{"formula": "gadolinium calcium oxoborate", "sg": "Cm", "xc": "r2SCAN+D4", "energy of formation [eV per atom]": -3.25}
{"formula": "tristrontium diphosphide", "sg": "P-3m1", "experiment": "Sr3P2 (phase not stated): density 2.68 g/cm³", "xc": "r2SCAN+rVV10", "energy above hull [meV/atom]": 12, "cohesive energy [eV/atom]": 3.84, "density [g/cm³]": 3.55}
{"formula": "ZnLa3Ge3", "sg": "Imm2", "xc": "r²SCAN", "energy of formation [eV per atom]": -0.85}
{"formula": "Te2S3Cl", "sg": "P-1", "xc": "r2SCAN+rVV10", "energy above hull [meV/atom]": 32, "cohesive energy [eV/atom]": 2.74, "density [g/cm³]": 3.94, "formation energy with spin-orbit coupling [eV/atom]": -0.139}
{"formula": "Hg5SeTe4(0 1 0) surface", "sg": "Cm", "case": "4.6 Å thick", "xc": "HSE06", "theoretical smallest direct gap [eV]": 1.907}
{"formula": "ZnCu2Sc6", "sg": "Immm", "xc": "r²SCAN", "states at the Fermi level [per eV per atom]": 0.76}
{"formula": "CdGeTeO6", "sg": "P312", "xc": "GW (G₀W₀@HSE06)", "theoretical smallest direct gap [eV]": 5.392}
{"formula": "Mg2YLa5", "sg": "I4/mmm", "xc": "r²SCAN", "plasma frequency [eV]": 3.09, "rms Fermi velocity [×10⁵ m/s]": 3.26, "resistivity times mean free path [×10⁻¹⁶ Ω m²]": 18.8, "lowest plasma frequency [eV]": 2.86, "highest plasma frequency [eV]": 3.19, "resistivity times mean free path along best axis [×10⁻¹⁶ Ω m²]": 18.4}
{"formula": "dicobalt boride", "sg": "I4/mcm", "xc": "r²SCAN", "unscreened plasma energy of free electrons [eV]": 4.32, "least unscreened plasma energy over polarisations [eV]": 3.88, "plasmonic quality −ε1/ε2 at 633 nm": 0.05, "sunlight absorbed by an opaque piece [%]": 40, "daylight through a 10 nm film [%]": 23, "mean interband ε2 from 800 to 2500 nm": 41}
{"formula": "boron nitride", "sg": "P-6m2", "case": "uniaxial [1-100] strain of -4.5%", "experiment": "unstrained BN (P-6m2): optical gap 6.04 eV (deep-UV cryogenic micro-photoluminescence of the exciton)", "xc": "rVV10", "theoretical band gap [eV]": 4.27}
{"formula": "CdNa2STe", "sg": "P3m1", "xc": "PBEsol", "lowest optical phonon at the zone centre (negative if imaginary) [cm⁻¹]": 76.10, "mean electronic relative permittivity": 6.158, "long-wavelength refractive index (mean over directions)": 2.482}
{"formula": "PuAgF6", "sg": "R-3", "xc": "r²SCAN", "electron density of states mass [m_e]": 40, "effective density of conduction states at 300 K [per cm³]": 6.4e+21, "distance to the next conduction band of its spin [eV]": 0.40, "distance to the conduction bottom of the other spin [eV]": 0.43, "hole mass [m_e]": 12, "hole density of states mass [m_e]": 11}